Calculated properties

r2SCAN gives a GdRhTe(110) slab [F-43m] an E_surf of 0.94 J/m².
HSE06 predicts that Ca2RhIr3Sb4 [P-4m2] has a largest absolute integrated magnetization in any Rh atomic sphere of 0.40 Bohr magnetons and a largest absolute integrated magnetization in any Ir atomic sphere of 0.24 Bohr magnetons.
r2SCAN gives SmRu2CP [Cmcm] a Bader volume averaged over Sm sites of 16.3 Å3, a Bader volume averaged over Ru sites of 15.6 Å3, a Bader volume averaged over C sites of 11.6 Å3 and a Bader volume averaged over P sites of 15.4 Å3.
r²SCAN + spin-orbit coupling predicts that free carriers (electrons) in BiWSbO6 [C2] has an absolute Seebeck coefficient S(T = 900 K) at doping level N = 1e+18 cm⁻³ of -650 μV/K, an absolute Seebeck coefficient S(T = 900 K) at doping level N = 1e+19 cm⁻³ of -452 μV/K, an absolute Seebeck coefficient S(T = 900 K) at doping level N = 1e+20 cm⁻³ of -256 μV/K and an absolute Seebeck coefficient S(T = 900 K) at doping level N = 1e+21 cm⁻³ of -91 μV/K.
r²SCAN+rVV10 gives KAgSbSe3 [P21/m] a resistivity–mean free path product along the worst axis of 133 ×10⁻¹⁶ Ω m².
r²SCAN+rVV10 with HSE06 band edges gives a cubic NiAl(110)/chalcopyrite AgGaTe2(110) Schottky contact (remark: this method failed a lab check: a barrier's change between two metals on one substrate) a φBn of 0.226 eV and a φBp of 0.832 eV.
r²SCAN+SOC gives SnSi4Ge2C [Pm] a mean atomic volume of 19.5 Å³ per atom.
GAM predicts that Mg3Zr2TaZn3Sn3 [P-1] (ordered P-1 structure with 67% unlike-atom pairs) has a near-Fermi-level density of states (DOS, window half-width ≈ 0.4 eV) of 0.449 states/eV per atom.
r²SCAN+rVV10 gives Cs6AgI5 [P-3m1] a rigidity modulus of 9 GPa and a Young's modulus (Y) of 21 GPa.
PBEsol gives Mn2O3 (dimanganese trioxide) [R-3] a mean atomic volume of 9.0 Å³ per atom. When Mn2O3 (Ia-3) is measured, the volume is 10.43 Å³/atom (diffraction).
r2SCAN gives TeO2 [Fdd2] a Bader volume averaged over Te sites of 18.2 Å3 and a Bader volume averaged over O sites of 14.8 Å3.
r2SCAN gives Sr3YPt8 [R3m] an ε′(633 nm) of -3.7 and an imaginary relative permittivity (2nk) at 633 nm of 21.